| crystal | space group | case | functional | result | measured |
|---|---|---|---|---|---|
| CeThN2Te | I4mm, tetragonal | - | r²SCAN | tellurium 5p occupation number per atom 4.6; DOS-weighted average of E − E_VBM over occupied Te 5p states -1.76 eV | - |
| Pb5Bi4Sn2Te11Se2 | P-1, triclinic | - | r²SCAN | incompressibility 27 GPa | - |
| strontium orthosilicate | P2_1/m, monoclinic | - | r²SCAN | hole effective mass along the b axis 1.9 m_0; m* of holes at 2° from the a-axis 2.8 m_0; m_h* (2° from c*) 9.9 m_0 | - |
| Be4GeTe5 | P3m1, trigonal | - | r2SCAN+rVV10 | rigidity modulus 39 GPa; Young's modulus 94 GPa | - |
| SrSb2O4 | C2/m, monoclinic | - | r2SCAN and r2SCAN+rVV10 | optical permittivity ε_opt 4.03; ionic part of the relative permittivity 11.8; RI 2.01; Δn 0.227; normal-incidence reflectance below the band gap 0.112; electronic polarizability 15.1 Å³ per formula unit | - |
| AlB2-type vanadium diboride | - | - | optB86b-vdW | isotropic modulus of rigidity 244 GPa; E (polycrystalline average) 570 GPa; isotropic transverse contraction ratio 0.170; second-order elastic constant C11 685 GPa; second-order elastic constant C12 122 GPa; second-order elastic constant C13 129 GPa | Young's modulus = 510 GPa |
| CuCrAsO6 | P4_2nm, tetragonal | - | r2SCAN+U | ⟨μ_spin(Cu)⟩ including induced moments 2 μB; ⟨μ_spin(Cr)⟩ including induced moments 2 μB | - |
| MoCrP2 | P63/mmc | - | r²SCAN | rigidity modulus 105 GPa; Young's modulus 252 GPa; Poisson's ratio (μ) 0.19; crystal density 6.07 g/cm³; incompressibility K 134 GPa; universal elastic anisotropy (A_U) 0.65 | - |
| ZnAlSbTe | R3m, rhombohedral | - | r2SCAN+rVV10 | crystal density 4.94 g/cm³; decomposition energy (negative if stable) 9 meV per atom; atomisation energy per atom 3.04 eV atom⁻¹ | - |
| AgZn2GaS4 | I-42m, tetragonal | - | r2SCAN shifted to the HSE06 gap | n_∞ 2.36; optical permittivity ε_opt 5.57; 589 nm refractive index 2.48; Δn(λ → ∞) 0.017; Δn at 589 nm 0.017; photon energy at which the direct absorption coefficient reaches 1 μm⁻¹ 2.78 eV | - |
| NaNCO | R3m | -1.2% biaxial strain in the (0001) plane | LDA | mean atomic volume 12.7 Å³ per atom | unstrained NaNCO (R3m): volume = 13.93 Å³/atom (diffraction) |
| Ca3B2N4 | Cmce, orthorhombic | - | r²SCAN | distance between the nearest boron and nitrogen atoms 1.33 Å; distance between the nearest calcium and nitrogen atoms 2.34 Å | - |